Experiment gives TiCoSb (F-43m) a highest zone-centre phonon of 264 cm⁻¹ (half-Heusler, 300 K, Raman spectroscopy).
Task: estimate the r2SCAN, harmonic result for half-Heusler titanium cobalt antimonide in F-43m (element: Sb).
Answer: lowest Γ-point optical phonon frequency (r2SCAN, negative if imaginary) 237 1/cm, largest vibrational wavenumber at the Brillouin-zone centre (r2SCAN, LO shift omitted) 261 1/cm, minimum r2SCAN phonon frequency at cell-doubling zone-boundary points (negative if imaginary) 111 1/cm, frequency of the most unstable phonon mode from r2SCAN (negative, or 0 if all modes are stable) 0 1/cm, highest r2SCAN phonon frequency 329 1/cm and r²SCAN mean phonon frequency 211 1/cm

Task: estimate the r2SCAN+rVV10, harmonic result for Ni5SiSe2 in I4/mmm.
Answer: lowest Γ-point optical phonon frequency (r2SCAN, negative if imaginary) 95 1/cm, largest vibrational wavenumber at the Brillouin-zone centre (r2SCAN, LO shift omitted) 336 1/cm, minimum r2SCAN phonon frequency at cell-doubling zone-boundary points (negative if imaginary) 28 1/cm, frequency of the most unstable phonon mode from r2SCAN (negative, or 0 if all modes are stable) 0 1/cm, highest r2SCAN phonon frequency 367 1/cm and r²SCAN mean phonon frequency 212 1/cm

Task: estimate the r2SCAN+rVV10, harmonic result for BaSb2 in P21/m.
Answer: lowest Γ-point optical phonon frequency (r2SCAN, negative if imaginary) 45 1/cm, largest vibrational wavenumber at the Brillouin-zone centre (r2SCAN, LO shift omitted) 166 1/cm, minimum r2SCAN phonon frequency at cell-doubling zone-boundary points (negative if imaginary) 7 1/cm, frequency of the most unstable phonon mode from r2SCAN (negative, or 0 if all modes are stable) 0 1/cm, highest r2SCAN phonon frequency 170 1/cm and r²SCAN mean phonon frequency 93 1/cm

Task: estimate the r2SCAN+rVV10, harmonic result for ZnBeGe2N4 in Pmn21 (element: Ge).
Answer: lowest Γ-point optical phonon frequency (r2SCAN, negative if imaginary) 148 1/cm, largest vibrational wavenumber at the Brillouin-zone centre (r2SCAN, LO shift omitted) 818 1/cm, minimum r2SCAN phonon frequency at cell-doubling zone-boundary points (negative if imaginary) 104 1/cm, frequency of the most unstable phonon mode from r2SCAN (negative, or 0 if all modes are stable) 0 1/cm, highest r2SCAN phonon frequency 867 1/cm and r²SCAN mean phonon frequency 482 1/cm

Task: estimate the r2SCAN, harmonic result for Li2BeSiO4 in I-4.
Answer: lowest Γ-point optical phonon frequency (r2SCAN, negative if imaginary) 321 1/cm, largest vibrational wavenumber at the Brillouin-zone centre (r2SCAN, LO shift omitted) 904 1/cm, minimum r2SCAN phonon frequency at cell-doubling zone-boundary points (negative if imaginary) 152 1/cm, frequency of the most unstable phonon mode from r2SCAN (negative, or 0 if all modes are stable) 0 1/cm, highest r2SCAN phonon frequency 1053 1/cm and r²SCAN mean phonon frequency 528 1/cm

In the lab, MoO3 (orthorhombic alpha, Pnma) shows a highest zone-centre phonon of 994 cm⁻¹ (powder, micro-Raman).
Q: What does r2SCAN, harmonic give for molybdenum(VI) oxide (MoO3) in Cc?
A: The lowest Γ-point optical phonon frequency (r2SCAN, negative if imaginary) is 66 1/cm, the largest vibrational wavenumber at the Brillouin-zone centre (r2SCAN, LO shift omitted) is 1024 1/cm, the minimum r2SCAN phonon frequency at cell-doubling zone-boundary points (negative if imaginary) is 80 1/cm, the frequency of the most unstable phonon mode from r2SCAN (negative, or 0 if all modes are stable) is 0 1/cm, the highest r2SCAN phonon frequency is 1026 1/cm and the r²SCAN mean phonon frequency is 409 1/cm.

Task: estimate the r2SCAN+rVV10, harmonic result for GaSCl in Pnma.
Answer: lowest Γ-point optical phonon frequency (r2SCAN, negative if imaginary) -19 1/cm, largest vibrational wavenumber at the Brillouin-zone centre (r2SCAN, LO shift omitted) 431 1/cm, minimum r2SCAN phonon frequency at cell-doubling zone-boundary points (negative if imaginary) -14 1/cm, frequency of the most unstable phonon mode from r2SCAN (negative, or 0 if all modes are stable) -19 1/cm and highest r2SCAN phonon frequency 443 1/cm

Task: estimate the r2SCAN, harmonic result for BaSi2B2O8 in P-3.
Answer: lowest Γ-point optical phonon frequency (r2SCAN, negative if imaginary) 68 1/cm, largest vibrational wavenumber at the Brillouin-zone centre (r2SCAN, LO shift omitted) 1298 1/cm, minimum r2SCAN phonon frequency at cell-doubling zone-boundary points (negative if imaginary) 23 1/cm, frequency of the most unstable phonon mode from r2SCAN (negative, or 0 if all modes are stable) 0 1/cm, highest r2SCAN phonon frequency 1431 1/cm and r²SCAN mean phonon frequency 566 1/cm